{"compound": "TiNb5N6", "space_group": "R32", "method": "SevenNet-l3i5 (machine-learned potential)", "volume [Å³ per atom]": 10.9}
{"compound": "CdGa2Se4", "space_group": "P-42m", "experiment": "CdGa2Se4 (I-4): volume 25.28 Å³/atom (diffraction)", "method": "WC", "volume [Å³ per atom]": 25.3}
{"compound": "Cs2Pa3O8", "space_group": "C2/m", "method": "r²SCAN", "volume [Å³ per atom]": 22.4}
{"compound": "Ga3AlAsSb3", "space_group": "P3m1", "system": "-2% uniaxial strain along [11-20]", "method": "HSE", "volume [Å³ per atom]": 27.2}
{"compound": "ScSe", "space_group": "P6_3/mmc", "experiment": "ScSe (Fm-3m): volume 20.09 Å³/atom (diffraction)", "method": "GGA-PBEsol", "volume [Å³ per atom]": 19.7}
{"compound": "Ba2GaSbO6", "space_group": "Fm-3m", "method": "HSE", "volume [Å³ per atom]": 13.0}
{"compound": "AuCuAl2Se4", "space_group": "I-4", "method": "CAM-B3LYP", "volume [Å³ per atom]": 23.4}
{"compound": "Sc3BN", "space_group": "Imm2", "method": "r²SCAN", "volume [Å³ per atom]": 15.8}